First-principles data

Ru₂CeSi₂ (No. 139); revTPSS (remark: in its own antiferromagnetic order); net magnetic moment 0.00 μB per atom
TiSiO₄ (No. 216), Nb substituting for Ti (NbTi); r²SCAN with HSE06 band edges (remark: further charges may be stable); unpaired electrons (charge +1) 0.00; unpaired electrons (charge 0) 1
Fm-3m Na2Se(110) on Pnma Sb2S3(100); r²SCAN+rVV10 with HSE06 band edges; valence offset (film less substrate) -0.17 eV; conduction offset (film less substrate) 0.99 eV
AmCu₂La₃Ra₂O₁₀ (No. 38); r²SCAN+U; site moments (Am) 5.35 μB
Pr₉Sb₅O₅ (No. 85); r²SCAN+rVV10; electrons per atom (filled shells, Pr 5d) 1.8; band centre from the Fermi level (filled shells, Pr 5d) -3.65 eV; electrons per atom (filled shells, Sb 5s) 1.5; band centre from the Fermi level (filled shells, Sb 5s) -9.47 eV; electrons per atom (filled shells, Sb 5p) 3.9; band centre from the Fermi level (filled shells, Sb 5p) -2.55 eV
MoTi₂C₂ (No. 12); DFT-r2SCAN; resistivity times mean free path along worst axis 19.3 ×10⁻¹⁶ Ω m²
a-Fe₄₈Co₂₂Si₁₉B₁₁ (at.%); DFT-r2SCAN (remark: a learned potential made the glass; this method failed its lab check); vibrational thermal conductivity at 300 K 0.85 W/(m K)
TiSc₂CaO₆ (No. 146), O monovacancy (VO), site 9b at 0.08 0.71 0.28, in the growth that favours it most; r²SCAN with HSE06 band edges (remark: further charges may be stable); formation energy with Fermi level in mid gap -1.10 eV
InRb₃H₆ (No. 36); DFT-r2SCAN; energy above hull 61 meV/atom; cohesive energy 2.00 eV/atom; density 2.69 g/cm³
Hf3Ni2Si2Ge2 (Cm); DFT-r2SCAN; mean distance from Si to its 3 nearest neighbours 2.330 Å; mean distance from Ge to its 3 nearest neighbours 2.377 Å
Cs₂H₂SSe (No. 2); WC; mean electron effective mass 0.36 electron masses
InTiHf₆ (No. 123); DFT-r2SCAN; plasma frequency 2.67 eV; rms Fermi velocity 2.17 ×10⁵ m/s; resistivity times mean free path 16.3 ×10⁻¹⁶ Ω m²; lowest plasma frequency 2.32 eV; highest plasma frequency 2.82 eV; resistivity times mean free path along best axis 14.5 ×10⁻¹⁶ Ω m²
Ge₆SSeTe₄ (No. 156); DFT (LDA); formation energy -0.12 eV per atom
ScAuBa₂O₆ (No. 166); r²SCAN shifted to the HSE06 gap; refractive index at 589 nm (across c) 2.31; refractive index at 589 nm (along c) 2.40
amorphous Si74Y21Ti5 oxide; a learned potential; density 2.832 g/cm³; number density 68.426 atoms/nm³; mean coordination of the cations 4.494
La4PtAu3 (Pmm2); DFT-r2SCAN; states at Fermi level with spin-orbit coupling 0.76 per eV per atom
TcHgRb₂Cl₆ (No. 12); r²SCAN+rVV10; mean Bader basin volume (Rb) 27.3 Å³; mean Bader basin volume (Hg) 45.6 Å³; mean Bader basin volume (Tc) 12.3 Å³; mean Bader basin volume (Cl) 30.1 Å³
Y2AuPd3 (P4mm), +0.5% uniaxial strain along [100]; HISS; energy relative to the unstrained cell 0.081 meV/atom; uniaxial stress, positive in tension 0.300 GPa
Sn₂Ga₃In (No. 63); DFT-r2SCAN; colour CIELAB (L*) 92; colour CIELAB (a*) -1; colour CIELAB (b*) -1; colour CIELAB (C*) 1
Hf₃O₃N₂ (No. 36), electrons; r²SCAN + spin-orbit coupling; Seebeck coefficient at 900 K (doping 1e+18 per cm³) -784 μV/K; Seebeck coefficient at 900 K (doping 1e+19 per cm³) -586 μV/K; Seebeck coefficient at 900 K (doping 1e+20 per cm³) -388 μV/K; Seebeck coefficient at 900 K (doping 1e+21 per cm³) -193 μV/K
V2MoO8 (Cmm2); DFT-r2SCAN; lattice constant a 3.655 Å; lattice constant b 19.21 Å; lattice constant c 4.072 Å; density 3.784 g/cm³; mean distance to the nearest neighbour 1.729 Å [experiment: a = 3.62, b = 19.4, c = 4.13 Å (diffraction, on the paper's own axes)]
C₂₀H₁₀N₄S₂ (No. 2); B3LYP; calculated smallest direct gap 1.804 eV
MgCdSSe (No. 115); DFT-PBEsol; formation energy -0.96 eV per atom
PtCuLa₄Ba₂O₁₀ (No. 65); DFT-r2SCAN; nearest neighbours (Cu–O) 1.95 Å; nearest neighbours (Pt–O) 2.01 Å; nearest neighbours (La–O) 2.33 Å; nearest neighbours (Ba–O) 2.95 Å
Zn₂ZrHf (No. 225), (110) surface plane; DFT-r2SCAN; adsorption energy of whole H2O in r2SCAN -1.07 eV
Ga₃CuLa₂ (No. 69); DFT-r2SCAN; mean Bader basin volume (La) 23.8 Å³; mean Bader basin volume (Cu) 20.1 Å³; mean Bader basin volume (Ga) 23.9 Å³
β-W (111) on top of cubic ZrO₂ (111); r²SCAN+rVV10 (remark: this method failed a lab check: work of separation); work of separation 2.79 J/m²
Rb3SiF7 (P4/mbm); DFT-r2SCAN; electron Frohlich coupling 5.54; mean longitudinal polar phonon 31 meV
wurtzite AlN (P63mc), N vacancy; DFT-HSE06 (remark: shallow levels aren't counted); highest stable charge 3 e; lowest stable charge -2 e
Pr₄Na₅Ge₄O₁₆F (No. 82); DFT-r2SCAN; mean on site force constant (Na) 36 N/m; mean on site force constant (Pr) 235 N/m; mean on site force constant (Ge) 602 N/m; mean on site force constant (O) 217 N/m; mean on site force constant (F) 70 N/m
PtRu₂Ti₃ (No. 123); DFT-r2SCAN; colour CIELAB (L*) 77; colour CIELAB (a*) 1; colour CIELAB (b*) -3; colour CIELAB (C*) 3
hexagonal GaN, complex of Sc substituting for Ga and a Ga monovacancy (ScGa–VGa); DFT-HSE06 (remark: Sc_Ga–v_Ga can rearrange into a lower defect); transition level above valence band (-2/-3) 2.17 eV; transition level below conduction band (-2/-3) 1.03 eV